{"formula": "LaPd2AlSn", "sg": "P4/nmm", "xc": "r2SCAN", "width of the hyperbolic frequency range [eV]": 0.00, "mean interband ε″ (800–2500 nm)": 41}
{"formula": "pyrochlore In2Ge2O7", "xc": "r2SCAN", "atomic volume [Å³/atom]": 10.5, "observed": "In2Ge2O7 (C2/m): volume = 12.54 Å³/atom (diffraction)"}
{"formula": "LaAuSe2", "sg": "Pnnm", "case": "-1.5% biaxial strain parallel to (010)", "xc": "r2SCAN+SOC", "strain energy [meV per atom]": 1.308, "average in-plane stress (σxx + σyy)/2 (tensile > 0) [GPa]": -0.490}
{"formula": "CuCd2InS4", "sg": "I-42m", "case": "holes in the valence band", "xc": "r2SCAN with spin–orbit coupling", "remark": "The undoped crystal's own electrons and holes change the coefficient by 10 μV/K or more up to 10¹⁸ per cm³ at 600 K and up to 10¹⁹ at 900 K, and the second set's often at heavier doping and lower temperature too. Those values, of which some even have their sign reversed, hang on the gap, and on giving electrons and holes the same relaxation time. r2SCAN usually makes a gap too narrow. HSE06 gives these bands a gap of 1.47 eV", "thermoelectric power (TEP) at 300 K with doping of 1e+18 per cubic centimetre [uV/K]": 595, "thermoelectric power (TEP) at 300 K with doping of 1e+19 per cubic centimetre [uV/K]": 401, "thermoelectric power (TEP) at 300 K with doping of 1e+20 per cubic centimetre [uV/K]": 229, "thermoelectric power (TEP) at 300 K with doping of 1e+21 per cubic centimetre [uV/K]": 96}
{"formula": "LaNi3CuZn", "sg": "P2/m", "xc": "r2SCAN", "shear modulus G [GPa]": 52.5, "elastic modulus [GPa]": 138, "Poisson ratio": 0.32, "crystallographic density Dx [g cm⁻³]": 8.31, "modulus of hydrostatic compression [GPa]": 124, "universal elastic anisotropy index": 0.41}
{"formula": "MgScMoO4", "sg": "Imma", "xc": "r2SCAN+U", "spacing between the uppermost valence band and the next one of like spin [eV]": 0.00}
{"formula": "ZrNb2Te6", "sg": "C2/m", "xc": "r2SCAN+rVV10", "electric field gradient Vzz at Zr [×10²¹ V/m²]": -3.60, "asymmetry parameter of the electric field gradient at Zr": 0.39, "Zr quadrupolar coupling magnitude [MHz]": 15.3, "highest pure quadrupole resonance frequency of zirconium [MHz]": 4.47, "electric field gradient Vzz at Nb [×10²¹ V/m²]": 5.37, "asymmetry parameter of the electric field gradient at Nb": 0.92}
{"formula": "Rb6RhF12", "sg": "P-1", "xc": "r2SCAN shifted to the HSE06 gap", "refractive index in the long-wavelength limit": 1.54, "high-frequency dielectric constant": 2.37, "refractive index at a wavelength of 589 nm": 1.60, "static electronic birefringence": 0.105, "photon energy hν at the 1 per micron onset of direct absorption [eV]": 2.34}